Au6Zn8Ga in R-3 / r²SCAN / bulk modulus K: 110 GPa
YMg2 Laves phase / r²SCAN / bulk modulus K: 45 GPa
Pt3 S1 Se1 Te4 in #146 / rVV10 / bulk modulus K: 54 GPa
B4 Mo2 Ta1 V1 in #38 / r²SCAN / bulk modulus K: 308 GPa
As1 P3 in #6 / r2SCAN+rVV10 / bulk modulus K: 48 GPa
N3 Y2 Zr1 in #164 / r²SCAN / bulk modulus K: 200 GPa
Ca1 Cu3 Ni4 O12 in #204 / r2SCAN+U / bulk modulus K: 192 GPa
Cu7 Si2 in #15 / r²SCAN / bulk modulus K: 162 GPa
Pd1 Sc1 Si1 in #187 / PET-MAD-S 1.6 (machine-learned potential) / bulk modulus K: 116 GPa
C18H20N2NiO4 in P-1 / r2SCAN+rVV10 / bulk modulus K: 14 GPa
In1 Mg5 in #65 / r²SCAN / bulk modulus K: 43 GPa
In1 Se2 Ta1 in #187 / r²SCAN / bulk modulus K: 49 GPa
Ir1 Sr2 Zn6 in #164 / r²SCAN / bulk modulus K: 56 GPa
CaRhPdGa2 in I-4m2 / r²SCAN / bulk modulus K: 96 GPa
Mg6Cu7 in R-3m / r²SCAN / bulk modulus K: 84 GPa
In1 S4 Sc6 in #63 / r²SCAN / bulk modulus K: 92 GPa
Al6 Co2 Ir1 Rh2 Ru1 in #42 / PBEsol / bulk modulus K: 213 GPa
Hf6 Ni1 Sb2 in #189 / r²SCAN / bulk modulus K: 133 GPa
Ni5 Pd1 in #65 / r²SCAN / bulk modulus K: 209 GPa
Al1 Mg3 in #221 / r²SCAN / bulk modulus K: 49 GPa
Al2 Au3 Ba1 in #63 / r²SCAN / bulk modulus K: 81 GPa
I6 O1 Si2 in #148 / r²SCAN / bulk modulus K: 2 GPa
monazite-type lead chromate / r2SCAN, Reuss's bound at 300 K / bulk modulus K: 40 GPa; vs lab value: bulk modulus 57 GPa (powder, 295 K, X-ray diffraction in a diamond cell)
O8 Pb1 Pt2 Zn2 in #58 / r²SCAN / bulk modulus K: 167 GPa